Compound & Space group & Case & Method & Result & measured \\
\hline
USbN & P4/nmm, no. 129 & - & the free ion's multiplets & effective magnetic moment of the free f ion at room temperature 3.7 Bohr magnetons & - \\
Ti2CGe & P63/mmc & on the lattice of Ti2CS & PBEsol & computed E_gap 0.00 eV & unstrained Ti2CGe (P63/mmc): band gap = 0 eV (a metal, no gap) \\
Ni2Zr9P4 & P4/mbm, no. 127 & - & r²SCAN & magnetic moment 0.00 μB/atom & - \\
Rb2OsO4 & P-62m & - & r²SCAN & density ρ 5.70 g/cm³; cohesive energy of the solid 4.54 eV atom⁻¹ & - \\
AlGa2LuSe6 & R3, no. 146 & - & r²SCAN & hole effective mass (harmonic mean over directions) 0.795 m₀ & - \\
TiNb8C8 & P-31m & - & r²SCAN & magnetic moment 0.00 μB/atom & - \\
AgYTe2 & P-421m, no. 113 & H_i defect & r²SCAN+rVV10, against HSE06's band edges & position of the defect's donor level below E_CBM 0.78 eV; H_i acceptor level above the VBM 0.66 eV; min(E_T − E_V, E_C − E_T) for the deepest defect level 0.66 eV & - \\
PbPt5Si & P4/mmm, no. 123 & - & r²SCAN & density ρ 17.46 g/cm³; cohesive energy of the solid 5.54 eV atom⁻¹; density of states at the Fermi level 0.16 per eV per atom & - \\
Tc3La2O9 & P-3m1, no. 164 & - & r²SCAN & maximum local moment m_max 1.48 Bohr magnetons; spontaneous magnetization 0.00 T; ferromagnetic stabilization energy relative to the lowest competing magnetic order -373 meV per magnetic atom & - \\
TiAs2S5 & C2, no. 5 & - & r²SCAN+rVV10 & density ρ 3.44 g/cm³; energy above the convex hull of competing phases 57 meV per atom; cohesive energy of the solid 3.91 eV atom⁻¹ & - \\
LiFe2OF5 & Cm & - & PBE+U & volume per atom 12.5 A^3/atom & - \\
Tl3BH4Br2 & P3m1, no. 156 & - & r²SCAN & computed E_gap 2.99 eV & - \\
copper aluminate & Fd-3m, no. 227 & - & r²SCAN & TDDFT absorption depth at 30.4 nm 17.7 nm; TDDFT absorption depth at 58.4 nm 5.7 nm; TDDFT reflectance at 30.4 nm 1.42 %; TDDFT reflectance at 58.4 nm 19.6 % & - \\
SnICl & Pmn21, no. 31 & - & rev-vdW-DF2 & magnetic moment 0.00 μB/atom & - \\
LaHTe & P63/mmc & - & PBE & volume per atom 22.9 A^3/atom & - \\
Al2RhLi & Fm-3m, no. 225 & - & PET-OMAD-S (machine-learned potential) & isotropic aggregate V_P 6.113 km s⁻¹; v_t (polycrystal) 3.306 km s⁻¹; Debye temperature from elastic wave velocities 463.1 K & - \\